Simulation summary

| crystal | symmetry | case | measured | theory | remark | result |
|---|---|---|---|---|---|---|
| PdCs2O2 | Immm, #71 | lattice fixed to that of Rb2PdO2 | - | GGA-PBEsol | - | mean distance to the nearest neighbour 2.392 Å; mean distance from the Cs site to its 17 nearest neighbours 3.269 Å |
| HgP2 | P43212, #96 | substitutional C impurity at the P site (C_P), 8b position, fractional coordinates 0.02, 0.02, 0.63, optimal growth conditions for forming the defect | - | r2SCAN with HSE06 band edges | further charges may be stable | formation energy with Fermi level in mid gap 2.24 eV |
| amorphous Si61B39 at 2.450 g/cm³ | - | - | - | r2SCAN+rVV10 | a learned potential made the glass; this method failed its lab check; its conductivities tend to be low | Allen-Feldman thermal conductivity (100 K) 0.414 W/(m K); Allen-Feldman thermal conductivity (150 K) 0.569 W/(m K); Allen-Feldman thermal conductivity (200 K) 0.661 W/(m K); Allen-Feldman thermal conductivity (250 K) 0.717 W/(m K); Allen-Feldman thermal conductivity (400 K) 0.794 W/(m K); Allen-Feldman thermal conductivity (500 K) 0.815 W/(m K) |
| AgSrP | P63/mmc, #194 | at T = 600 K | - | r²SCAN | - | median free path (heat carriers) 6.6 nm; median speed (heat carriers) 1.9 km/s; median lifetime (heat carriers) 3.8 ps |
| BaSrMgSi2O7 | P21 | at 600 K | - | r²SCAN | - | cubic forces at classical thermal displacements percent of harmonic 21; four phonon percent of heat carrying phonons scattering 14; tunnelling percent of conductivity 37 |
| WCsBr6 | R3m, #160 | - | - | r2SCAN+U+rVV10 | - | magnetisation 0.040 T |
| Hf5Ru6In | Immm | - | - | r²SCAN | - | absorption of a small sphere in water (400 to 700 nm) 9.4 μm²/μm³; absorption of a small sphere in water (700 to 1350 nm) 3.9 μm²/μm³ |
| NiCeBa2O5 | Cmc21, #36 | - | - | r2SCAN+U | - | electron density of states mass 17 m_e; effective density of conduction states at 300 K 1.8e+21 per cm³; distance to the next conduction band of its spin 0.00 eV; hole mass 4.5 m_e; hole density of states mass 6.5 m_e; effective density of valence states at 300 K 4.2e+20 per cm³ |
| Pd4MoW | P4/mmm, #123 | - | - | r²SCAN | - | bulk modulus 222 GPa |
| BaGe2 | P-3m1 | - | - | HSE12s | without LO-TO splitting | highest zone-center phonon frequency 223 cm-1 |
| WVMg2O6 | P21/c, #14 | - | - | r2SCAN+U | - | mean spins with what they induce (V) 2 μB; mean spins with what they induce (W) 1 μB |
| MoO3 | I-42d, #122 | - | MoO3 (orthorhombic alpha-MoO3, Pnma): band gap 3.2 eV | G0W0 with spin-orbit coupling | - | calculated band gap 3.66 eV |
| a-Si32.9B5.2Al2O26.3N33.5 | - | - | - | r2SCAN+rVV10 | a learned potential made the glass | density 2.714 g/cm³; Young's modulus 166.609 GPa; mean coordination of the cations 3.878; mean bond length 1.681 Å; formation energy -1.766 eV/atom |
| ZnGaInO4 | P2/m, #10 | Si–vacancy complex (Si_Ga–V_Ga), atomically ordered alloy | - | HSE | Si_Ga–v_Ga can rearrange into a lower defect; the host may rearrange around v_Ga(0); v_Ga can rearrange into a lower defect | binding energy (positive if they attract) (Fermi level at mid-gap) 0.98 eV; binding energy (positive if they attract) (between neutral defects) 2.14 eV |
| Bi2Sr6AsN | P21/c, #14 | - | - | r2SCAN+rVV10 | - | electron mass (along b) 0.12 m_e; electron mass (at 8° from the normal to the ab plane) 0.13 m_e; electron mass (at 8° from a) 0.15 m_e |
| ZrHf3O8 | P-1, #2 | Hf self-interstitial (Hf_i) | - | HSE | - | transition level above valence band (+4/+3) 3.33 eV; transition level below conduction band (+4/+3) 2.18 eV; transition level above valence band (+3/+2) 3.93 eV; transition level below conduction band (+3/+2) 1.58 eV; transition level above valence band (+2/+1) 4.26 eV; transition level below conduction band (+2/+1) 1.26 eV |